Computed values

At the r2SCAN + spin-orbit coupling level, ZnCo$_4$Zr (space group F$\bar{4}$3m, #216) shows an orbital moment μ$_L$ of Zr for spins parallel to the a axis of -0.015 μ_B and an orbital moment μ$_L$ of Co for spins parallel to the a axis of 0.078 μ_B.

According to r2SCAN meta-GGA, FePdAl2 (space group P4/mmm) (on the lattice of FeNiAl2) has a lowest optical phonon frequency at Γ (imaginary shown as negative) of 182.3 cm^-1.

At the r2SCAN+U level, K2RaMnV2O8 (space group P-3m1) shows a net magnetization of 0.36 μ_B/atom.

At the r2SCAN meta-GGA level, Au$_6$Ca$_2$Si (space group Fm$\bar{3}$m, #225) (remark: elastically unstable) shows a stiffness coefficient c$_{11}$ of 128 GPa, a stiffness coefficient c$_{12}$ of 74.7 GPa and a stiffness coefficient c$_{44}$ of -5.2 GPa.

According to r2SCAN shifted to the HSE06 gap, Ba4ZrO6 (space group R-3c) has a direct absorption onset at α = 1 μm⁻¹ of 4.79 eV, a computed optical absorption onset relative to E$_g$ of 0.21 eV, a direct absorption onset at α = 10 μm⁻¹ of 4.92 eV, an absorption coefficient at 589 nm from direct transitions of 0.00 per μm and a limiting efficiency of a 0.5-micrometre-thick solar cell based on the direct absorption spectrum of 0.0 %.

According to GGA-PBEsol, MoK$_3$O$_3$F$_3$ (space group R3, #146) has a G$_{Hill}$ of 15.57 GPa, an isotropic Young's modulus in the Voigt–Reuss–Hill (VRH) scheme of 40.54 GPa, a single-crystal elastic constant C11 of 62.97 GPa and a single-crystal elastic constant C12 of 30.45 GPa.

According to HSE06 hybrid DFT, a slab model of the (100) surface of Ni$_5$Fe$_4$ (film thickness ~11 Å, {110}-oriented with respect to the parent cubic axes, Ru in place of the outermost Fe) has a computed band-gap energy of 0.00 eV.

According to r2SCAN + spin-orbit coupling, LiAl(SeO4)2 (space group C2/m) has a hole-band spin splitting of 0.00 meV, a spin-splitting parameter α of the valence band of 0.00 eV Å, a conduction band spin-splitting energy of 0.00 meV and a CB spin-splitting coefficient α of 0.00 eV Å.

According to GGA-PBEsol, Bi2Te3 (space group Imm2) has a volume of 34.6 Å^3/atom. In the lab, Bi2Te3 (R-3m) shows a volume of 33.95 Å³/atom (diffraction).

According to r2SCAN+U, Ti$_9$O$_{17}$ (space group P$\bar{1}$, #2) has a B$_0$ of 205 GPa.

According to r2SCAN meta-GGA, Fe$_2$MnCrN (space group P4/mmm, #123) has a real dielectric function ε$_1$(633 nm) of 7.0 and an imaginary part of the dielectric constant at a wavelength of 633 nm of 19.

According to GGA-PBEsol, TiNb10 (space group C2/m) (remark: without LO-TO splitting) has a highest phonon wavenumber at q = 0 (without LO–TO splitting) of 213 cm^-1.

According to PBEsol+DMFT, FePSe$_4$ (space group C2/m, #12) has a largest persistent d-electron local moment in the paramagnet of 1.030 μ_B, a maximum short-time (τ = 0) d-shell moment of 1.802 μ_B and a QP mass enhancement of 2.911.

According to r2SCAN meta-GGA, Ga$_4$IrBa (space group Pmma, #51) has an ε$_2$ at 0.5 eV excluding the intraband (Drude) term of 21, an ε$_2$ at 0.75 eV excluding the intraband (Drude) term of 23, an ε$_2$ at 1 eV excluding the intraband (Drude) term of 23, an ε$_2$ at 1.25 eV excluding the intraband (Drude) term of 27, an ε$_2$ at 1.5 eV excluding the intraband (Drude) term of 25 and an ε$_2$ at 2 eV excluding the intraband (Drude) term of 18.

At the r2SCAN meta-GGA level, amorphous Ta95Zr5 oxide (remark: a learned potential made the glass) shows a static dielectric constant of 20.171.

According to r2SCAN-L, Mg$_5$CaAs$_4$ (space group P$\bar{3}$m1, #164) (biaxial ε$_∥$ = -1.5%, (10$\bar{1}$0) plane) has a volume of 21.5 Å^3/atom.

According to r2SCAN with HSE06 band edges, V vacancy in brannerite-type ZnV2O6 (space group C2/m) (remark: further charges may be stable) has a ZPL position for hole capture by a center of charge -5 of 2.27 eV, a relaxation energy E$_{rel}$ (hole capture, initial charge -5) of 0.51 eV, a mean phonon energy E$_{ph}$ for capture of a hole by the -5 charge state of 52 meV, a lower-bound estimate of the Huang–Rhys parameter S for hole trapping in charge state -5 of 9.8, a classical activation barrier to radiationless hole capture at a centre of charge -5 of 1.54 eV and a luminescence band maximum for radiative capture of a hole by the defect with charge -5 of 1.76 eV.

According to r2SCAN meta-GGA, Mg$_4$Na$_2$Cs$_2$SbAs$_3$ (space group I4mm, #107) ((001) biaxial strain, ε$_∥$ = -3.6%, ε$_⊥$ = 0) has a total (electronic + ionic) dielectric constant of 10.8.

According to r2SCAN+rVV10, Li2SrNpBr8 (space group P-1) has a Np spin moment magnitude (with SOC) of 2.81 μ_B and a spin contribution to the total magnetic moment with SOC of 2.88 μB per formula unit.

At the GGA-PBEsol level, Hf4SiN3 (space group P63/mmc) shows a volume of 13.0 Å^3/atom.

At the r2SCAN meta-GGA level, Ru2RhPt6 (space group C2/m) shows a free-carrier plasma frequency of 5.83 eV, a Fermi-surface rms average of v$_F$ of 3.73 ×10⁵ m/s, a ρλ of 6.29 ×10⁻¹⁶ Ω m², a ħω_p,min of 5.30 eV, a largest principal value of ω$_p$ of 6.57 eV and a product of resistivity and electron mean free path along the most favourable axis of 4.94 ×10⁻¹⁶ Ω m².

According to r2SCAN+rVV10, BaSb2 (space group Pc) has a ΔE$_{hull}$ of 48 meV atom⁻¹, a cohesive energy of the solid of 3.46 eV atom⁻¹, a D$_{calc}$ of 5.74 g/cc and a spin-orbit-corrected formation energy per atom of -0.858 eV atom⁻¹.

At the r2SCAN+rVV10 level, C12H11ClN4O2Pd (space group C2/m) shows a Cl quadrupolar coupling constant C$_Q$ (absolute value) of 3.21 MHz and a highest pure quadrupole resonance frequency of chlorine of 1.62 MHz.

At the r2SCAN+rVV10 shifted to the HSE06 gap level, K3YSc2Se6 (space group C2/m) shows a computed optical absorption onset relative to E$_g$ of 0.74 eV, a direct absorption onset at α = 10 μm⁻¹ of 3.30 eV, an absorption coefficient at 589 nm from direct transitions of 0.00 per μm and a limiting efficiency of a 0.5-micrometre-thick solar cell based on the direct absorption spectrum of 2.2 %.

According to r2SCAN+rVV10, Si$_{13}$Sb$_{20}$Te$_{35}$Se$_{32}$ glass (remark: a learned potential made the glass; its conductivities tend to be high) has a κ$_{min}$ (Cahill-Pohl, 300 K) of 0.24 W/m·K, a high-temperature limit of the Cahill-Pohl minimum thermal conductivity of 0.24 W/m·K, a longitudinal sound velocity of 2.19 km/s and a transverse elastic wave velocity of 1.17 km/s.

At the r2SCAN meta-GGA level, Sn$_3$Mg$_2$O$_8$ (space group C2/m, #12) shows a ratio of bulk to shear moduli (K/G) of 2.32, a P-wave velocity V$_P$ of 6.07 km/s, a v$_t$ of 3.18 km/s, an average sound velocity of 3.55 km/s, a Debye temperature T$_D$ of 457 K and a minimum phonon thermal conductivity of 1.3 W/m·K.

At the r2SCAN meta-GGA level, NaCaLaF6 (space group P3) (-3% biaxial strain in the (0001) plane, other dimensions held) shows a computed smallest valence-to-conduction band gap at the same k-point of 7.630 eV.

According to r2SCAN meta-GGA, In$_8$PdSc$_2$ (space group P4/mmm, #123) (remark: metallic, and in good metals electrons carry most of the heat) has a ratio of bulk to shear moduli (K/G) of 2.81, a P-wave velocity V$_P$ of 3.73 km/s, a v$_t$ of 1.83 km/s, an average sound velocity of 2.06 km/s, a Debye temperature T$_D$ of 218 K and a minimum phonon thermal conductivity of 0.52 W/m·K.

At the r2SCAN meta-GGA level, Ag$_2$CaGe (space group Cmc2$_1$, #36) shows an unscreened Drude plasma frequency ħω_p of 3.22 eV, an unscreened plasma energy (minimum over polarisation directions) of 3.06 eV, a ħω of the lowest plasmon of 11.80 eV, a quasi-static Q$_{LSPR}$ (−ε$_1$/ε$_2$) at 633 nm of 0.04, a solar absorptivity of the opaque material of 46 % and a fraction of daylight transmitted by a 10-nm-thick film of 22 %.

At the HSE06 hybrid DFT level, K5Na3Cl8 (space group R-3m) shows a computed band-gap energy of 6.48 eV.

At the r2SCAN shifted to the HSE06 gap level, GaCdAg$_2$F$_8$ (space group P2/m, #10) shows a computed optical absorption onset relative to E$_g$ of 0.14 eV, a direct absorption onset at α = 10 μm⁻¹ of 0.97 eV, an absorption coefficient at 589 nm from direct transitions of 0.47 per μm and a limiting efficiency of a 0.5-micrometre-thick solar cell based on the direct absorption spectrum of 16.8 %.

According to r2SCAN meta-GGA, Mg3HgTe4 (space group P-43m) has a D$_{calc}$ of 4.76 g/cc, a decomposition energy ΔE$_d$ (compound minus competing phases) of 9 meV atom⁻¹ and a cohesive energy of the solid of 2.67 eV atom⁻¹.